Calculated properties

Compound; Space group; System; Theory; Remark; Formation energy [eV/atom]; observed
tetragonal Br2 O1 Rb4; I4/mmm; -; optPBE-vdW; -; -1.7; -
CdxGe1−xSe (x = 0.75); P6_3mc; substitutionally disordered alloy; r²SCAN+rVV10; The cell didn't keep the structure that is given, since its atoms moved up to 1.9 Å from their sites and it was strained by 5%, so its values are those of a distorted form; -0.5; -
monoclinic Al3 As3 In1 N1; Pm; -; DFT-PBEsol; -; -0.3; -
triclinic Cd3 Li2 Si1 Te6; P1; -; DFT-r2SCAN; -; -0.6; -
rhombohedral Ba3 Mn1 Pu1 S6; R-3c; -; r²SCAN+rVV10; -; -2.1; -
Zr3Pt3Sb4; I-43d; -; DFT-r2SCAN; -; -0.9; -
cubic Ca1 O4 Zn3; Pm-3m; -; AM05; -; -1.7; -
B2 ScAg; -; -; DFT-r2SCAN; -; -0.3; formation enthalpy -52.5 kJ/mol
trigonal Ag1 Al1 Cd3 Ga5 N6; P3m1; -; DFT-r2SCAN; -; -0.5; -
orthorhombic Cl8 Na5 V1; Cmmm; -; r²SCAN+U+rVV10; -; -1.9; -
cubic Hf1 Ni4 Pt1; F-43m; -; PET-OMat-S (machine-learned potential); -; -0.5; -
tetragonal As1 Cu1 In2 S2; I-4m2; -; r²SCAN+rVV10; -; -0.5; -
trigonal Cd1 Mg1 O3 Zn1; P-3m1; -; DFT (LDA); doubtful: it includes the strain energy of another functional's geometry; -2.0; -
orthorhombic Hg1 P2; Pna2_1; -; DFT (LDA); -; 0.0; -
orthorhombic Si1 W2; Fddd; -; DFT-r2SCAN; -; -0.2; -
monoclinic P2 Sb1 Se1 Y4; P2/m; -; DFT-PBEsol; -; -1.6; -
orthorhombic Ge2 Rh1 Y3; Pnma; -; DFT-r2SCAN; -; -1.0; -
hexagonal Cs6 Ho1 S4; P6_3mc; -; r²SCAN+rVV10; -; -1.5; -
rhombohedral Ag2 Au1 In6 Ni3; R-3; -; BEEF-vdW; -; 0.0; -
trigonal Mn1 O6 S1 Sr1; P312; -; DFT-r2SCAN; -; -1.9; -
cubic Ag3 Ge5 P6; I-43m; -; DFT-r2SCAN; -; -0.1; -
orthorhombic Ca2 Cu1 Ni1; Amm2; -; DFT-r2SCAN; -; -0.1; -
monoclinic I1 La1 N1; C2/m; -; r²SCAN+rVV10; -; -1.6; -
orthorhombic Ge2 Mg1 O5; Cmcm; -; DFT-PBEsol; -; -2.0; -
trigonal Nb4 O15 Ra5; P-3m1; -; r²SCAN+rVV10; -; -3.2; -
KNbS3; Amm2; -; RPA@r²SCAN; doubtful: it includes the strain energy of another functional's geometry; -1.2; -
WNbS2Se2; P-6m2; -; rVV10; -; -0.8; -
BSi2As; I-42d; -; MS2; doubtful: it includes the strain energy of another functional's geometry; -0.1; -
RuTa3Se8; Imm2; -; r²SCAN+rVV10; -; -0.8; -
tetragonal Cu2 Li3 Na1 Sn2; I-42d; -; DFT-r2SCAN; -; -0.2; -
monoclinic Cr1 Ir6 Mn3 Nb2; C2/m; -; DFT-r2SCAN; doubtful: it relaxed to a cell whose proportions differ from the given one's by over 8%; -0.4; -
orthorhombic Cs2 Ir7 Si7 Th3; Amm2; -; r²SCAN+rVV10; -; -0.9; -